First-principles data

Hf3Zr3FeTe2 [P-62m] by r²SCAN -> magnetic moment per atom 0.2 Bohr magnetons per atom
MnCo3 [P63/mmc] by GAM -> magnetic moment per atom 2.3 Bohr magnetons per atom [lab value: Co0.75Mn0.25 (alloy, Fm-3m): saturation moment per atom = 0.5 μB (magnetisation)]